DFT results

At the vdW-DF-C09 level, tetragonal ordered In0.25Ga0.75N [P-4m2] (under uniaxial strain of +0.75% in the [100] direction) shows a theoretical band gap of 0.9 eV. Experimentally, In0.25Ga0.75N (alloy, wurtzite, P63mc) has a band gap of 2.71 eV (film, spectroscopic ellipsometry).
According to r2SCAN, Cu [R-3m] has a reflectance (450 nm) of 62 %, a reflectance (550 nm) of 68 %, a reflectance (633 nm) of 70 % and a reflectance (650 nm) of 69 %.
According to MACE-MPA-0 (machine-learned potential), Na2AlCoO4 [P2/m] has an elastic Debye temperature of 626.6 K.
According to SevenNet-l3i5 (machine-learned potential), rhombohedral ordered GeS0.25Se0.25Te0.5 [R3m] (at 3 GPa) has a lowest optical phonon at the zone centre (negative if imaginary) of -43.11 cm⁻¹.
According to r2SCAN+rVV10, the tetragonal Ti4O5(100)/cubic PbSe(100) interface has a shortest distance across of 2.49 Å.
According to r2SCAN, tetragonal Ca2Si8PoO20 [I422] has a mean Bader basin volume (Ca) of 11.7 Å³, a mean Bader basin volume (Si) of 2.8 Å³, a mean Bader basin volume (Po) of 14.0 Å³ and a mean Bader basin volume (O) of 16.9 Å³.
At the r2SCAN level, the (11-20) surface of In3AlO6 [P-6m2] (3.4 Å film) shows a surface electron affinity of 4.7 eV.
According to r2SCAN, tetragonal Li2PtIn8 [P4/mmm] has a formation energy of -0.3 eV/atom.
According to r2SCAN, Co2MnSe4 [Fd-3m] has a vibrational free energy (50 K) of 35 meV/atom, a vibrational free energy (100 K) of 33 meV/atom, a vibrational free energy (200 K) of 17 meV/atom, a vibrational free energy (298 K) of -9 meV/atom, a vibrational free energy (600 K) of -132 meV/atom and a vibrational free energy (1000 K) of -353 meV/atom.
According to HSE06, monoclinic magnesium metaniobate (MgNb2O6) [P21/c] has a theoretical band gap of 4.5 eV. When MgNb2O6 (Pbcn) is measured, the optical gap is 4.2 eV (single crystal, 15 K, optical absorption edge).
According to r2SCAN, tetragonal Hf2Ru5InB2 [P4/mbm] has an absorption of a small sphere in water (400 to 700 nm) of 8.9 μm²/μm³ and an absorption of a small sphere in water (700 to 1350 nm) of 6.2 μm²/μm³.
According to r2SCAN, a (010)-oriented surface of orthorhombic Y4PdAu3 [Pmm2] (Y2Au2-terminated, with Y2PdAu beneath) has a work function of 3.5 eV.